Simulation summary

At the vdW-DF2 level, tetragonal Mo5Si3 shows a cell volume per atom of 15 Å3/atom. As measured, it has a volume of 14.17 Å³/atom (diffraction).
According to DFT (r2SCAN), monoclinic Na2Mg3F8 [C2/m, monoclinic] has a cell volume per atom of 12 Å3/atom.
At the PET-OMat-S (machine-learned potential) level, La3Li3Sb4 [I-43d] shows a cell volume per atom of 25 Å3/atom.
According to DFT (r2SCAN), ScTaC2 [R-3m] has a cell volume per atom of 12 Å3/atom.
According to DFT (r2SCAN), RbPO3 [P21/c] has a cell volume per atom of 18 Å3/atom.
According to DFT (r2SCAN), CsCl-type LuAu has a cell volume per atom of 22 Å3/atom. In the lab, it shows a volume of 21.35 Å³/atom (diffraction).
At the DFT (PBEsol) level, orthorhombic IrCo3 [Imm2, orthorhombic] shows a cell volume per atom of 11 Å3/atom.
According to r²SCAN+rVV10, Tl3Cd2UTe6 [C2/m] has a cell volume per atom of 33 Å3/atom.
At the optPBE-vdW level, cubic Y3ScS4 [Pm-3m, cubic] shows a cell volume per atom of 21 Å3/atom.
According to DFT (r2SCAN), Ba3SrSi8 [P-4m2] has a cell volume per atom of 25 Å3/atom.
According to BEEF-vdW, hexagonal LaPt [P63/mmc, hexagonal] has a cell volume per atom of 28 Å3/atom.
According to DFT (r2SCAN), tetragonal W54F [P-4m2, tetragonal] (spin polarisation off) has a cell volume per atom of 16 Å3/atom.
According to DFT (r2SCAN), cubic TiNi4Pt [F-43m, cubic] has a cell volume per atom of 12 Å3/atom.
At the DFT (r2SCAN) level, Ni3Sn-type Ti3In shows a cell volume per atom of 18 Å3/atom.
According to r²SCAN+rVV10, V5Te8 [C2/m] has a cell volume per atom of 25 Å3/atom.
At the SevenNet-0+D3(BJ) (machine-learned potential) level, monoclinic C12H30I4N2 [C2/m, monoclinic] shows a cell volume per atom of 11 Å3/atom. When it is measured, the volume is 11.72 Å³/atom (295 K, diffraction).
At the r²SCAN+rVV10 level, trigonal CsSrTmBr6 [P312, trigonal] shows a cell volume per atom of 41 Å3/atom.
At the DFT (PBEsol) level, tetragonal TiTa4Hf5 [P4/mmm, tetragonal] shows a cell volume per atom of 19 Å3/atom.
At the DFT (r2SCAN) level, monoclinic Ag2In4Ga [C2/m, monoclinic] shows a cell volume per atom of 23 Å3/atom.
According to r²SCAN+U, monoclinic MnInVF6 [C2, monoclinic] has a cell volume per atom of 17 Å3/atom.
According to DFT (r2SCAN), tetragonal Ta2Nb2Mn [I4/mmm, tetragonal] has a cell volume per atom of 16 Å3/atom.
According to vdW-DF, KTlO [C2/m] (+1.6% uniaxial strain along [100]) has a cell volume per atom of 26 Å3/atom. As measured, unstrained KTlO (C2/m) has a volume of 23.41 Å³/atom (diffraction).
According to DFT (PBEsol), tetragonal W2MnPtNi2 [P4mm, tetragonal] (-0.8% biaxial strain parallel to (100)) has a cell volume per atom of 13 Å3/atom.
According to r²SCAN+rVV10, orthorhombic Th3Au [Cmcm, orthorhombic] has a cell volume per atom of 29 Å3/atom.
According to r²SCAN+rVV10, monoclinic AuNCO [Pm, monoclinic] has a cell volume per atom of 14 Å3/atom.
According to PET-OMat-S (machine-learned potential), orthorhombic Cr3Al2B2 [Cmmm, orthorhombic] (+2% biaxial strain parallel to (001)) (remark: not the ground state) has a cell volume per atom of 11 Å3/atom.
According to r²SCAN+rVV10, AgPt2Se3 [P-3m1] has a cell volume per atom of 20 Å3/atom.
At the rVV10 level, cubic KNbO3 [Pm-3m, cubic] shows a cell volume per atom of 13 Å3/atom. In experiments on KNbO3 (P4mm), the volume is 12.98 Å³/atom (diffraction).
At the DFT (r2SCAN) level, monoclinic RbThTcN4 [P21/m, monoclinic] shows a cell volume per atom of 20 Å3/atom.
At the hybrid DFT (HSE06) level, rhombohedral ScSbNi2O6 [R3, rhombohedral] (remark: not the ground state) shows a cell volume per atom of 11 Å3/atom.
At the DFT (r2SCAN) level, TiCuIn [P63/mmc] shows a cell volume per atom of 17 Å3/atom.
At the DFT (r2SCAN) level, Sb2Se3 [R-3c] shows a cell volume per atom of 31 Å3/atom. In experiments on Sb2Se3 (Pnma), the volume is 27.09 Å³/atom (diffraction).